- PbTe (Fm-3m), using the BaTe cell parameters: PET-OMAD-S (machine-learned potential) bulk modulus B_0 14 GPa; vs measured: unstrained PbTe (NaCl-type, Fm-3m): bulk modulus 39.76 GPa (298 K, adiabatic)
- RuRh (P4/mmm): DFT-PBEsol bulk modulus B_0 323 GPa
- Li4HI3 (Pm-3m): DFT (LDA) bulk modulus B_0 26 GPa
- LiIrAl2 (Fm-3m): PET-OMAD-S (machine-learned potential) bulk modulus B_0 131 GPa
- YGaN2 (P3m1), -1% (0001) biaxial strain: DFT-PBEsol bulk modulus B_0 134 GPa
- B20 CoSi (P213), at 3 GPa: PET-OMAD-S (machine-learned potential) bulk modulus B_0 240 GPa; vs measured: CoSi (P213) at ambient pressure: bulk modulus 207 GPa
- OsIr (P-6m2), NSP calculation: DFT (r2SCAN) bulk modulus B_0 406 GPa
- BeAlNi2 (Fm-3m): PET-OMAD-S (machine-learned potential) bulk modulus B_0 168 GPa
- B2NP (Amm2): GFN1-xTB (tight binding) bulk modulus B_0 169 GPa
- Ni6Mn3Se4S4 (R3m), NSP calculation: DFT-PBE bulk modulus B_0 114 GPa
- Hg4SeS3 (P-43m): PET-OMAD-S (machine-learned potential) bulk modulus B_0 55 GPa
- TaWTi6C8 (P2/m): GFN1-xTB (tight binding) bulk modulus B_0 280 GPa
- TbAuZn (Pnma): DFT-PBE bulk modulus B_0 85 GPa
- CsKSe (F-43m): DFT (LDA) bulk modulus B_0 18 GPa
- wurtzite AlN (P63mc): PET-OMAD-S (machine-learned potential) bulk modulus B_0 193 GPa; vs measured: bulk modulus 202 GPa (wurtzite)
- Na5Li3Te4 (P-43m): PET-OMAD-S (machine-learned potential) bulk modulus B_0 21 GPa
- PdCuSn2 (P-3m1): DFT-PBEsol bulk modulus B_0 106 GPa
- L12 ZrIr3 (Pm-3m): DFT-PBE bulk modulus B_0 271 GPa
- Cs4ICl3 (Im-3m): DFT (LDA) bulk modulus B_0 21 GPa
- ScPb3S4 (Pm-3m): DFT-PBEsol bulk modulus B_0 66 GPa
- NbCo2B (Cmcm): DFT (r2SCAN) bulk modulus B_0 234 GPa
- wurtzite CdS: DFT-PBEsol bulk modulus B_0 61 GPa; vs measured: bulk modulus 59 GPa (hexagonal, 293 K, polycrystal average from single-crystal data)
- HgCdTe2 (R3m): r2SCAN+rVV10 bulk modulus B_0 43 GPa
- TiSiC2 (P3m1), +1.5% strain applied along the [11-20] axis: DFT-PBEsol bulk modulus B_0 172 GPa